{"formula": "Rb2PaTaO6", "sg": "No. 99", "xc": "r²SCAN", "ΔH_f [eV atom⁻¹]": -3.09}
{"formula": "α-PdSn2", "experiment": "formation enthalpy = -150 kJ/mol (at 300 K, by direct drop calorimetry)", "xc": "PBEsol", "ΔH_f [eV atom⁻¹]": -0.43}
{"formula": "Pd3B2", "sg": "R-3c", "xc": "r²SCAN", "ΔH_f [eV atom⁻¹]": -0.15}
{"formula": "Sr4Ga6O12(O2)", "sg": "No. 160", "xc": "HSE06", "ΔH_f [eV atom⁻¹]": -2.25}
{"formula": "C14H12F4I2N2", "sg": "No. 14", "xc": "rVV10", "ΔH_f [eV atom⁻¹]": -0.32}
{"formula": "C6H6N2O2", "sg": "No. 14", "xc": "r²SCAN+rVV10", "ΔH_f [eV atom⁻¹]": -0.34}
{"formula": "Fe3O(TeO3)3Cl", "sg": "P21/c", "xc": "r²SCAN+U", "ΔH_f [eV atom⁻¹]": -1.38}
{"formula": "antifluorite lithium oxide", "experiment": "formation enthalpy = -142.3 kcal/mol, or -2.057 eV/atom (298 K)", "xc": "r²SCAN", "ΔH_f [eV atom⁻¹]": -1.98}
{"formula": "MoRh6Zn", "sg": "No. 123", "xc": "r²SCAN", "ΔH_f [eV atom⁻¹]": -0.23}
{"formula": "ScTi", "sg": "No. 187", "case": "1/1 SL", "xc": "HSE06", "remark": "doubtful: it includes the strain energy of another functional's geometry", "ΔH_f [eV atom⁻¹]": 0.13}
{"formula": "anti-NiAs-type niobium nitride", "experiment": "NbN (phase not stated): formation enthalpy = -236.4 kJ/mol, or -1.225 eV/atom (298.15 K)", "xc": "r²SCAN", "ΔH_f [eV atom⁻¹]": -1.31}
{"formula": "HgSc2SeTe3", "sg": "No. 1", "xc": "PET-OMat-S (machine-learned potential)", "ΔH_f [eV atom⁻¹]": -0.81}